Simulation summary

According to r2SCAN+U, CaWF5 (space group P2_1/c, no. 14) has a μ0M of 0.32 T. At the DFT-r2SCAN level, K3Li2RuF9 (space group P-3m1, no. 164) shows a μ0M of 0.12 T. According to DFT-r2SCAN, ScFePd6 (space group P4/mmm, no. 123) has a μ0M of 0.43 T and a spin polarization at the Fermi level of -17 %. At the DFT-r2SCAN level, VFeIr2 (space group P4/mmm, no. 123) shows a μ0M of 0.40 T and a spin polarization at the Fermi level of 2 %. According to DFT-r2SCAN, Ba6Zn2N (space group P2_1/c, no. 14) has a μ0M of 0.030 T and a spin polarization at the Fermi level of -9 %. At the DFT-r2SCAN level, Ca2Ir2Zn (space group C2/c, no. 15) shows a μ0M of 0.068 T and a spin polarization at the Fermi level of 5 %. At the r2SCAN+U+rVV10 level, RbLiFeBr4 (space group I-4, no. 82) shows a μ0M of 0.19 T. According to r2SCAN+rVV10, Hf3VSe8 (space group R-3m, no. 166) has a μ0M of 0.044 T and a spin polarization at the Fermi level of 62 %. According to r2SCAN+U+rVV10, K2LiNiBr6 (space group R-3m, no. 166) has a μ0M of 0.004 T and a spin polarization at the Fermi level of 2 %. In the lab, CeSi (Pnma) shows a saturation moment per atom of 0.875 μB (orthorhombic FeB-type, single crystal). At the DFT-r2SCAN level, cerium monosilicide (space group Pnma, no. 62) shows a μ0M of 0.35 T and a spin polarization at the Fermi level of 16 %. According to r2SCAN+rVV10, Y2Sb (space group I4/mmm, no. 139) has a μ0M of 0.14 T and a spin polarization at the Fermi level of -1 %. At the DFT-r2SCAN level, Cr2Rh3Ir3 (space group P-6m2, no. 187) shows a μ0M of 0.13 T and a spin polarization at the Fermi level of 28 %. At the DFT-r2SCAN level, Fe9Rh7 (space group Pm-3m, no. 221) shows a μ0M of 1.98 T and a spin polarization at the Fermi level of -73 %. At the DFT-r2SCAN level, NbFe2Pd (space group P4/mmm, no. 123) shows a μ0M of 0.61 T and a spin polarization at the Fermi level of -90 %. According to DFT-r2SCAN, ScCo4Ag (space group F-43m, no. 216) has a μ0M of 0.89 T and a spin polarization at the Fermi level of -66 %. According to DFT-r2SCAN, HfMnAu4 (space group P4/mmm) has a μ0M of 0.46 T and a spin polarization at the Fermi level of 26 %. According to r2SCAN+U, Mg2NiSbO6 (space group P2_1/m, no. 11) has a μ0M of 0.12 T. Experiment gives Mn3O4 (I41/amd) a saturation magnetisation of 0.274 T (body-centred tetragonal, 0 K). At the r2SCAN+U level, tetragonal spinel trimanganese tetroxide shows a μ0M of 0.00 T and an energy of the lowest non-ferromagnetic order relative to the ferromagnetic state of -44 meV per magnetic atom. At the r2SCAN+rVV10 level, Eu2GeSe4 (space group P2_1/m, no. 11) shows a μ0M of 0.87 T. According to r2SCAN+U, LaBi3Mn4O12 (space group Pm, no. 6) has a μ0M of 0.76 T. According to DFT-r2SCAN, LaMn2Ni3 (space group P6/mmm, no. 191) has a μ0M of 1.05 T and a spin polarization at the Fermi level of -34 %. At the r2SCAN+U level, CuCoF6 (space group P-1) shows a μ0M of 0.25 T. At the DFT-r2SCAN level, Eu2NiRhIn4 (space group Amm2) shows a μ0M of 0.91 T and a spin polarization at the Fermi level of 46 %. According to r2SCAN+U, Cs3Rb2PuF9 (space group P-3m1) has a μ0M of 0.12 T. At the r2SCAN+U level, K2Pu2O7 (space group P2_1/m, no. 11) shows a μ0M of 0.26 T. At the r2SCAN+U+rVV10 level, LiMn3Cl8 (space group C2/m) shows a μ0M of 0.62 T and a spin polarization at the Fermi level of 100 %. At the DFT-r2SCAN level, MnAg2Zn4 (space group Cmmm, no. 65) shows a μ0M of 0.42 T and a spin polarization at the Fermi level of -20 %. At the DFT-r2SCAN level, Y6NiRu (space group Pmc2_1, no. 26) shows a μ0M of 0.014 T and a spin polarization at the Fermi level of 1 %. According to DFT-r2SCAN, Ni4RhCu3 (space group P2/c, no. 13) has a μ0M of 0.41 T and a spin polarization at the Fermi level of -58 %. At the DFT-r2SCAN level, Ti2Ni9Pd (space group P4/mmm, no. 123) shows a μ0M of 0.17 T and a spin polarization at the Fermi level of -63 %. At the DFT-r2SCAN level, LaMnCuGe2 (space group I-4m2, no. 119) shows a μ0M of 0.49 T and a spin polarization at the Fermi level of -34 %. According to DFT-r2SCAN, Sr6ZnGa2 (space group Immm, no. 71) has a μ0M of 0.007 T and a spin polarization at the Fermi level of 3 %.